Crystal	Space group	Functional	Result	expt.
AgNiPdF6	P42nm	r²SCAN+U	energy above the convex hull 72 meV atom⁻¹; density of states at the Fermi energy 0.18 per eV per atom; bare linear specific-heat coefficient γ_b 3.78 mJ/(mol K²); D_calc 5.43 g/cc	-
Bi8Se9	#166	r²SCAN+rVV10	energy above the convex hull 4 meV atom⁻¹; atomization energy per atom 3.01 eV per atom; density of states at the Fermi energy 0.04 per eV per atom; bare linear specific-heat coefficient γ_b 1.7 mJ/(mol K²); D_calc 7.82 g/cc; formation energy E_f calculated with spin–orbit coupling (SOC) -0.302 eV per atom	formation enthalpy -500 kJ/mol (powder, 298 K, EMF of concentration cells)
Au2CuIn	#59	r2SCAN	energy above the convex hull 50 meV atom⁻¹; atomization energy per atom 3.40 eV per atom; density of states at the Fermi energy 0.33 per eV per atom; bare linear specific-heat coefficient γ_b 3.08 mJ/(mol K²); D_calc 14.01 g/cc; formation energy E_f calculated with spin–orbit coupling (SOC) -0.124 eV per atom	-
CaLaNiO4	#107	r²SCAN+U	energy above the convex hull 38 meV atom⁻¹; density of states at the Fermi energy 0.12 per eV per atom; bare linear specific-heat coefficient γ_b 2.03 mJ/(mol K²); D_calc 5.78 g/cc	-
MgSn3	I4/mmm	r2SCAN	energy above the convex hull 195 meV atom⁻¹; atomization energy per atom 2.78 eV per atom; density of states at the Fermi energy 0.49 per eV per atom; bare linear specific-heat coefficient γ_b 4.60 mJ/(mol K²); D_calc 6.19 g/cc; formation energy E_f calculated with spin–orbit coupling (SOC) 0.101 eV per atom	-
V4AuSnC2	P-6m2	r2SCAN	energy above the convex hull 65 meV atom⁻¹; atomization energy per atom 5.47 eV per atom; density of states at the Fermi energy 0.58 per eV per atom; bare linear specific-heat coefficient γ_b 10.88 mJ/(mol K²); D_calc 8.75 g/cc; formation energy E_f calculated with spin–orbit coupling (SOC) -0.404 eV per atom	-
V3CrB4	#25	r2SCAN	energy above the convex hull 1 meV atom⁻¹; atomization energy per atom 6.08 eV per atom; density of states at the Fermi energy 0.38 per eV per atom; bare linear specific-heat coefficient γ_b 7.20 mJ/(mol K²); D_calc 5.87 g/cc	-
YMg2Pd5	#139	r2SCAN	energy above the convex hull 24 meV atom⁻¹; atomization energy per atom 4.28 eV per atom; density of states at the Fermi energy 0.28 per eV per atom; bare linear specific-heat coefficient γ_b 5.36 mJ/(mol K²); D_calc 8.45 g/cc	-
Ba2CuTaS5	#36	r2SCAN	energy above the convex hull 82 meV atom⁻¹; atomization energy per atom 4.96 eV per atom; density of states at the Fermi energy 0.10 per eV per atom; bare linear specific-heat coefficient γ_b 2.16 mJ/(mol K²); D_calc 5.21 g/cc; formation energy E_f calculated with spin–orbit coupling (SOC) -1.544 eV per atom	-
PdRh5Se8	F-43m	r2SCAN	energy above the convex hull 27 meV atom⁻¹; atomization energy per atom 4.14 eV per atom; density of states at the Fermi energy 0.63 per eV per atom; bare linear specific-heat coefficient γ_b 20.7 mJ/(mol K²); D_calc 7.49 g/cc	-
LaRhPdSn	#164	r2SCAN	energy above the convex hull 43 meV atom⁻¹; atomization energy per atom 5.00 eV per atom; density of states at the Fermi energy 0.63 per eV per atom; bare linear specific-heat coefficient γ_b 5.96 mJ/(mol K²); D_calc 8.92 g/cc; formation energy E_f calculated with spin–orbit coupling (SOC) -0.819 eV per atom	-
CrW3S8	#187	r²SCAN+rVV10	energy above the convex hull 48 meV atom⁻¹; atomization energy per atom 5.32 eV per atom; density of states at the Fermi energy 0.08 per eV per atom; bare linear specific-heat coefficient γ_b 2.4 mJ/(mol K²); D_calc 6.64 g/cc; formation energy E_f calculated with spin–orbit coupling (SOC) -0.842 eV per atom	-
MoFe3	#123	r2SCAN	energy above the convex hull 99 meV atom⁻¹; atomization energy per atom 4.81 eV per atom; density of states at the Fermi energy 0.56 per eV per atom; bare linear specific-heat coefficient γ_b 5.32 mJ/(mol K²); D_calc 8.68 g/cc	-
PTeO5	#62	r2SCAN	energy above the convex hull 67 meV atom⁻¹; atomization energy per atom 4.40 eV per atom; density of states at the Fermi energy 0.09 per eV per atom; bare linear specific-heat coefficient γ_b 1.47 mJ/(mol K²); D_calc 4.35 g/cc; formation energy E_f calculated with spin–orbit coupling (SOC) -1.551 eV per atom	-
Ca2IrPtAl4	#38	r2SCAN	energy above the convex hull 19 meV atom⁻¹; atomization energy per atom 4.77 eV per atom; density of states at the Fermi energy 0.44 per eV per atom; bare linear specific-heat coefficient γ_b 8.24 mJ/(mol K²); D_calc 5.95 g/cc; formation energy E_f calculated with spin–orbit coupling (SOC) -0.844 eV per atom	-
Ni7CuZn4	P-1	r2SCAN	energy above the convex hull 64 meV atom⁻¹; atomization energy per atom 3.63 eV per atom; density of states at the Fermi energy 0.72 per eV per atom; bare linear specific-heat coefficient γ_b 20.3 mJ/(mol K²); D_calc 9.03 g/cc	-